Computed values

* ordered Sc₀.₅Ga₀.₅N (space group R3̄m, no. 166): PET-OMAD-S (machine-learned potential) G_Hill 97.45 GPa, Young's modulus (Voigt–Reuss–Hill average) 254.6 GPa, C11 424.5 GPa, C12 143.2 GPa, C13 106.8 GPa, C33 412.9 GPa
* cubic Rb₂S, at 6 GPa: DFT (PBEsol) G_Hill 6.41 GPa, Young's modulus (Voigt–Reuss–Hill average) 18.28 GPa, C11 53.16 GPa, C12 35.62 GPa, C44 5.18 GPa
* TaNbMoP3 (space group P3m1): PET-OMat-S (machine-learned potential) G_Hill 124.3 GPa, Young's modulus (Voigt–Reuss–Hill average) 307.6 GPa, C11 284.5 GPa, C12 111.2 GPa, C13 141.1 GPa, C33 450.8 GPa
* Hf3TaTi4Si8 (space group Pm): PET-OMat-S (machine-learned potential) G_Hill 92.25 GPa, Young's modulus (Voigt–Reuss–Hill average) 230.5 GPa
* ordered Sc₀.₅Al₀.₅N (space group P4/nmm, no. 129): DFT (PBEsol) G_Hill 173.2 GPa, Young's modulus (Voigt–Reuss–Hill average) 412.9 GPa, C11 454.6 GPa, C12 56.70 GPa, C13 140.0 GPa
* dolomite-type Cd₀.₅Mg₀.₅CO₃ (space group R3̄, no. 148): PET-OMAD-S (machine-learned potential) G_Hill 48.00 GPa, Young's modulus (Voigt–Reuss–Hill average) 125.2 GPa, C11 220.2 GPa, C12 87.45 GPa, C13 69.94 GPa, C33 117.6 GPa
* Al₆WTi (space group P4/mmm, no. 123): EAM (force field) (remark: doubtful: it relaxed to a cell whose proportions differ from the given one's by over 8%) G_Hill 25.21 GPa, Young's modulus (Voigt–Reuss–Hill average) 68.67 GPa, C11 107.8 GPa, C12 75.32 GPa, C13 69.93 GPa, C33 100.7 GPa
* Al₂InP₂As (space group I4̄m2, no. 119): PET-OMat-S (machine-learned potential) G_Hill 38.31 GPa, Young's modulus (Voigt–Reuss–Hill average) 97.10 GPa, C11 129.0 GPa, C12 28.59 GPa, C13 52.09 GPa, C33 102.3 GPa
* ordered Zn₀.₂₅Hg₀.₇₅S (space group P4̄3m, no. 215): DFT (PBEsol) G_Hill 18.85 GPa, Young's modulus (Voigt–Reuss–Hill average) 51.52 GPa, maximum zone-centre vibrational frequency of the computational cell 291.6 1/cm, mixing enthalpy with respect to F4̄3m ZnS and F4̄3m HgS 11.91 meV atom⁻¹, Poisson's ratio νH in the Hill approximation 0.367, longitudinal wave velocity of the polycrystalline aggregate 3.586 km s⁻¹
* WSiC₂ (space group R3m, no. 160): MACE-MPA-0 (machine-learned potential) G_Hill 87.19 GPa, Young's modulus (Voigt–Reuss–Hill average) 224.4 GPa, C11 317.0 GPa, C12 85.49 GPa, C13 123.5 GPa, C33 282.1 GPa
* TiW2Al (space group P4/mmm): PET-OMAD-S (machine-learned potential) G_Hill 58.51 GPa, Young's modulus (Voigt–Reuss–Hill average) 158.5 GPa, C11 219.1 GPa, C12 187.2 GPa, C13 120.3 GPa, C33 348.7 GPa
* SrB₆ (space group Pm3̄m, no. 221): PET-OMAD-S (machine-learned potential) G_Hill 116.2 GPa, Young's modulus (Voigt–Reuss–Hill average) 269.5 GPa, C11 388.1 GPa, C12 3.86 GPa, C44 81.98 GPa, Poisson's ratio νH in the Hill approximation 0.160
* Co₆TaTi (space group P6̄m2, no. 187): EAM (force field) G_Hill 62.67 GPa, Young's modulus (Voigt–Reuss–Hill average) 169.0 GPa, C11 276.9 GPa, C12 159.2 GPa, C13 125.5 GPa, C33 296.6 GPa
* Al₅Cu (space group P2/m, no. 10): MACE-MPA-0 (machine-learned potential) G_Hill 22.77 GPa, Young's modulus (Voigt–Reuss–Hill average) 62.72 GPa, Poisson's ratio νH in the Hill approximation 0.377, longitudinal wave velocity of the polycrystalline aggregate 5.720 km s⁻¹, transverse sound velocity vt of the polycrystalline aggregate 2.538 km s⁻¹, ΘD (elastic) 341.7 K
* AlSb (space group F-43m): DFT (PBE) G_Hill 29.21 GPa, Young's modulus (Voigt–Reuss–Hill average) 73.18 GPa, C11 76.80 GPa, C12 35.54 GPa, C44 36.88 GPa, Poisson's ratio νH in the Hill approximation 0.253 [observed: shear modulus 31.1 GPa (zincblende, isotropic polycrystal average), Young's modulus 83 GPa (polycrystal, 298 K), C11 89.39 GPa (sphalerite, 300 K, ultrasonic wave propagation), C12 44.2 GPa (300 K), C44 41.55 GPa (sphalerite, 300 K, ultrasonic wave propagation), Poisson's ratio 0.33 (zincblende)]
* Ta2NbC3 (space group Pmc21): MACE-MPA-0 (machine-learned potential) G_Hill 83.50 GPa, Young's modulus (Voigt–Reuss–Hill average) 227.4 GPa, Poisson's ratio νH in the Hill approximation 0.362, longitudinal wave velocity of the polycrystalline aggregate 5.910 km s⁻¹, transverse sound velocity vt of the polycrystalline aggregate 2.749 km s⁻¹, ΘD (elastic) 399.3 K
* Al₆TiTa (space group Cmmm, no. 65): EAM (force field) G_Hill 21.06 GPa, Young's modulus (Voigt–Reuss–Hill average) 58.86 GPa, maximum zone-centre vibrational frequency of the computational cell 302.7 1/cm, mixing enthalpy with respect to I4/mmm TiAl₃ and I4/mmm TaAl₃ -8.225 meV atom⁻¹, Poisson's ratio νH in the Hill approximation 0.397, longitudinal wave velocity of the polycrystalline aggregate 5.058 km s⁻¹
* Ru₃TaTi₂ (space group P4/mmm, no. 123): DFT (PBEsol) G_Hill 100.9 GPa, Young's modulus (Voigt–Reuss–Hill average) 266.1 GPa, C11 390.0 GPa, C12 147.6 GPa, C13 180.6 GPa, C33 398.0 GPa
* marshite (CuI): DFT (PBE) G_Hill 14.39 GPa, Young's modulus (Voigt–Reuss–Hill average) 38.38 GPa, C11 49.63 GPa, C12 32.86 GPa, C44 20.66 GPa, Poisson's ratio νH in the Hill approximation 0.334 [observed: C11 45.1 GPa (sphalerite), C12 30.7 GPa (sphalerite), C44 18.2 GPa (sphalerite)]
* B₂NP (space group Pmc2₁, no. 26): PET-OMat-S (machine-learned potential) G_Hill 212.2 GPa, Young's modulus (Voigt–Reuss–Hill average) 483.1 GPa, Poisson's ratio νH in the Hill approximation 0.138, estimated Vickers hardness (empirical correlation) 32.04 GPa, longitudinal wave velocity of the polycrystalline aggregate 12.61 km s⁻¹, transverse sound velocity vt of the polycrystalline aggregate 8.168 km s⁻¹
* AlTi₃ (space group P6₃/mmc, no. 194), at 4.5 GPa: DFT (PBEsol) G_Hill 64.95 GPa, Young's modulus (Voigt–Reuss–Hill average) 168.4 GPa, C11 219.4 GPa, C12 106.7 GPa, C13 80.04 GPa, C33 271.3 GPa [observed: AlTi3 (P63/mmc) at ambient pressure: shear modulus 59 GPa, C11 176.2 GPa, C12 87.8 GPa, C13 62.6 GPa (single crystal, rectangular parallelepiped resonance), C33 218.7 GPa; AlTi3 (α2, P63/mmc) at ambient pressure: Young's modulus 145 GPa]
* SrHfCd4Sb4 (space group P2/m): MACE-MPA-0 (machine-learned potential) (remark: doubtful: it relaxed to a cell whose proportions differ from the given one's by over 8%) G_Hill 11.66 GPa, Young's modulus (Voigt–Reuss–Hill average) 32.02 GPa, maximum zone-centre vibrational frequency of the computational cell 135.8 1/cm, Poisson's ratio νH in the Hill approximation 0.374, longitudinal wave velocity of the polycrystalline aggregate 2.859 km s⁻¹, transverse sound velocity vt of the polycrystalline aggregate 1.283 km s⁻¹
* NbHf₂CN₂ (space group P3m1, no. 156): PET-OMAD-S (machine-learned potential) G_Hill 162.7 GPa, Young's modulus (Voigt–Reuss–Hill average) 403.1 GPa, C11 455.8 GPa, C12 139.0 GPa, C13 174.6 GPa, C33 429.3 GPa
* rock-salt ZnO (space group Fm3̄m, no. 225), at 12 GPa: DFT (PBEsol) G_Hill 84.25 GPa, Young's modulus (Voigt–Reuss–Hill average) 226.6 GPa, C11 356.1 GPa, C12 187.5 GPa, C44 84.21 GPa [observed: ZnO (P63mc) at ambient pressure: Young's modulus 124 GPa (298 K); ZnO (wurtzite, P63mc) at ambient pressure: shear modulus 45 GPa]